Computed values

Compound; Symmetry; System; Functional; Result; expt.
Li2EuSn; Fm-3m; -; r2SCAN; "density 5.43 g/cm³; cohesive energy 2.71 eV/atom; states at Fermi level 0.178 per eV per atom"; -
GePt2Si; Pm; -; PBEsol; "lattice constant a 5.684 Å; lattice constant b 3.635 Å; lattice constant c 12.04 Å; density 13.11 g/cm³; mean distance to the nearest neighbour 2.449 Å; β of the conventional cell 90.19 °"; -
BiCdIO2; P2_1/m; -; r2SCAN+D4; computed band gap 2.56 eV; BiCdIO2 (alloy, I4/mmm): band gap 2.52 eV (nanostructure, optical absorption edge)
SnTiY; P4/nmm; -; PET-OMat-S (machine-learned potential); energy of formation -0.55 eV per atom; -
La2Pt; Pnma; -; r2SCAN; energy of formation -0.90 eV per atom; -
Bi3GaSe6; C2; -; r2SCAN+rVV10; net moment 0.00 μB per atom; -
Na4P2Sr; R-3m; -; r2SCAN; "density 2.41 g/cm³; energy above competing phases 41 meV/atom; cohesive energy 2.49 eV/atom"; -
Rb2AgNbTe4; Fddd; -; HSE06; "computed least direct gap 1.91 eV; computed band gap with spin-orbit coupling 1.73 eV"; -
Ag3FeCl6; P-31m; -; r2SCAN+rVV10; computed band gap 0.65 eV; -
lucabindiite (As4ClKO6); -; start: r²SCAN; GW (G0W0 from r2SCAN); computed band gap 5.71 eV; -
BiISe; P3m1; -; an optimally tuned hybrid with spin-orbit coupling; computed band gap 0.73 eV; BiISe (SbSI type, Pnma): band gap 1.32 eV
BiCaFS2; P4/nmm; sheet, 2-layer slab; PBEsol+D3(BJ); surface ionization energy 4.98 eV; -